Bismuth has an electron affinity of 91 kJ/mol.

Tables give the electron affinity of chlorine as 349 kJ/mol.

For rhodium, the electron affinity is 110 kJ/mol.

Helium has no positive electron affinity: its atomic anion is unbound.